DFT results

crystal  space group  system  measured  functional  remark  result
V2CoMg  F-43m, No. 216  -  -  BEEF-vdW  -  ΔHf 0.2 eV per atom
Sn4As3  R-3m, No. 166  -  -  r²SCAN  -  density 6.53 g/cc; energy relative to competing phases 10 meV atom⁻¹; energy of cohesion 3.12 eV per atom; N(EF) 0.28 per eV per atom
amorphous C55H45 at 2.090 g/cm³  -  -  -  r²SCAN+rVV10  a learned potential made the glass; the glass is under strong stress  P 16.3 GPa
Fe3Si5  P-4n2, No. 118  -  -  r²SCAN  -  ΔHf -0.1 eV per atom
ScAu4  I4/m, No. 87  -  -  MS2  -  total magnetic moment per atom 0.0 Bohr magnetons per atom
TaIr  I41/amd, No. 141  -  TaIr (Pmma): volume = 15.47 Å³/atom (diffraction)  LDA  -  volume 15 Å^3/atom
LiCrAl6  P4/mmm, No. 123  -  -  r²SCAN  -  ΔHf -0.1 eV per atom
MgBeZn2S4  I-42m, No. 121  -  -  MACE-MPA-0 (machine-learned potential)  -  elastic constant C44 46.55 GPa; ν_VRH 0.303; longitudinal sound velocity vl (polycrystalline) 6.020 km/s; polycrystalline shear wave velocity 3.198 km/s; Debye temperature ΘD from the average sound velocity 397.4 K
CaZn2P2(10-11) slab  P-3m1, No. 164  6.1 Å film  CaZn2P2 (P-3m1): surface ionisation energy = 5 eV (powder, photoelectron yield spectroscopy)  r²SCAN  -  surface ionization potential 5.0 eV
TlCu2S2  I4/mmm, No. 139  -  -  r²SCAN  -  mean net atomic charge of Tl from Bader analysis 0.65 e; mean net atomic charge of Cu from Bader analysis 0.54 e; mean net atomic charge of S from Bader analysis -0.87 e
Tl2GeBrCl3  I4mm, No. 107  -  -  r²SCAN+rVV10  -  mean Bader atomic volume of thallium 33.1 Å^3; mean Bader atomic volume of germanium 15.0 Å^3; mean Bader atomic volume of bromine 40.6 Å^3; mean Bader atomic volume of chlorine 29.3 Å^3
thallium hafnium bromide(0001) slab  R-3, No. 148  -  -  r²SCAN+rVV10  -  surface electron affinity at the semilocal level 3.58 eV; surface semilocal ionization energy 6.94 eV
Rh2Cu2Zn  R-3m, No. 166  -  -  PET-OMat-S (machine-learned potential)  -  modulus of rigidity (Hill average) 70.25 GPa; Hill-averaged Young's modulus 183.9 GPa; elastic constant C11 295.2 GPa; elastic constant C12 112.0 GPa; elastic constant C13 89.39 GPa; elastic constant C33 276.6 GPa
C14H13AgF6N5P  P-1, No. 2  -  -  r²SCAN+rVV10  -  elastic constant C11 22.3 GPa; elastic constant C12 11.6 GPa; elastic constant C13 20.5 GPa; elastic constant C22 21.1 GPa; elastic constant C23 13.0 GPa; elastic constant C33 40.5 GPa
Sr3Pt4Zn4  I-43m  Ba substituting for Sr, 8.33% Ba  -  r²SCAN  -  density of states N(E) averaged over approximately EF ± 0.4 eV 0.338 states/eV per atom
Mg3Ga2Al  Ibam  -  -  r²SCAN  -  n(Ga 4s) per atom summed over filled states 1.5; Ga 4s-band center vs. EF (occupied states) -6.21 eV; n(Ga 4p) per atom summed over filled states 3.2; Ga 4p-band center vs. EF (occupied states) -2.54 eV; n(Al 3p) per atom summed over filled states 2.4; Al 3p-band center vs. EF (occupied states) -4.31 eV
CeBr2Cl6  C2/c  -  -  HSE06  -  calculated band gap 1.7 eV
AlWN3  Pmc21  -  -  WC  doubtful: it includes the strain energy of another functional's geometry  ΔHf -0.7 eV per atom
Nb2VO7  Cm  -  -  r²SCAN+U+rVV10  -  calculated Eg^dir 1.03 eV
Y5Bi4P  I4/m, No. 87  -  -  r²SCAN+rVV10  -  worst-axis ρ0λ 71.3 ×10⁻¹⁶ Ω m²
Ta2MoSe4Te2  P3m1  -3.6% uniaxial strain along [11-20], other dimensions held  -  HISS  -  calculated band gap 0.0 eV
HfPtAl5  P4/mmm, No. 123  -  -  r²SCAN  -  volume 17 Å^3/atom
K2Li2NpSe4  C2/m, No. 12  -  -  r²SCAN+rVV10  -  effective electron mass in the b direction 2.2 m₀; electron effective mass in a direction tilted 4 degrees from the a axis 48 m₀
SrCoZn3  Pm-3m  -  -  r²SCAN  -  Sr 4d partial density of states at the Fermi level per eV per Sr atom 0.68; Co 3d partial density of states at the Fermi level per eV per Co atom 0.64; Zn 3d partial density of states at the Fermi level per eV per Zn atom 0.012